Computed values

1. GeSi4Sn (space group Imm2, no. 44), (100) facet, 6.0 Å thick hydrogen-passivated film: DFT-PBEsol conduction band minimum below the vacuum level 3.5 eV
2. NaTl-type CdLi (space group Fd-3m, no. 227): DFT-PBEsol average distance an electron travels between collisions at room temperature 13.30 nm
3. PRuTh (space group Pnma, no. 62): DFT-r2SCAN hyperbolic window width ΔE 0.00 eV, CIELAB chroma 1, color coordinate L* 75, red–green coordinate a* 0.00, color coordinate b* -1, minimum plasma energy over polarizations 2.87 eV
4. C2MgO6Pb (space group R-3, no. 148): DFT-r2SCAN r2SCAN BTE coherent share of κ_lat at room temperature 17 %, ratio of maximum to minimum directional lattice thermal conductivity at room temperature from the Boltzmann transport equation with the r2SCAN functional 1.28, smallest principal value of the lattice thermal conductivity tensor at room temperature from the Boltzmann transport equation with r²SCAN 1.93 W m-1 K-1, mean fractional phonon linewidth at room temperature from r²SCAN Boltzmann transport calculations 4.4 %, lattice thermal conductivity along the most conductive direction at room temperature (BTE, r2SCAN) 2.48 W m-1 K-1, Λ50 at room temperature (phonon BTE, r2SCAN) 10.7 nm
5. LaMnNi4 (space group F-43m, no. 216): DFT-r2SCAN density 8.21 g/cm3, E_compound − E_competing phases 76 meV/atom, cohesive energy of the solid 4.49 eV per atom, electronic DOS g(EF) 0.82 per eV per atom
6. CaCu5-type LaNi5, ε_biax = +3% in the (11-20) plane, all other strains zero: PET-OMat-S (machine-learned potential) E_strained − E_unstrained 22.76 meV/atom, average of the two in-plane principal stresses (tension taken as positive) 7.959 GPa
7. BaPb3S4 (space group Pm-3m): DFT-HSE06 computed Eg^dir 1.08 eV
8. NaNi2O4Y (space group P4/mmm, no. 123): DFT-r2SCAN density 5.51 g/cm3, cohesive energy of the solid 5.22 eV per atom, electronic DOS g(EF) 0.195 per eV per atom
9. Ga2LaRh3 (space group P6/mmm, no. 191), wavelength: 633, thickness: 10: r2SCAN+rVV10 CIELAB chroma 16, flat-surface solar absorptance 37 %, light transmittance τv of a layer of thickness 10 nm under daylight illumination 25 %, hyperbolic window width ΔE 0.00 eV, polarization-dependent reflectance difference (633 nm) 28 points
10. Br4ClO3Y (space group Pc, no. 7): r2SCAN+rVV10 net magnetization 0.0 Bohr magnetons per atom
11. B2NP (space group C2/m, no. 12), P = 1 GPa: PBE+D3(BJ) maximum first-shell N–neighbour separation r_max 1.546 Å, relative volume change -2.917 %
12. L10 AuCu (space group P4/mmm, no. 123): DFT-PBEsol cell parameter a 2.780 Å, cell length c 3.667 Å, density 15.26 g/cm3, average nearest-neighbor distance 2.688 Å [experiment: a = 2.8, c = 3.67 Å (diffraction); AuCu (tetra-auricupride, P4/mmm): density = 15.03 g/cm³]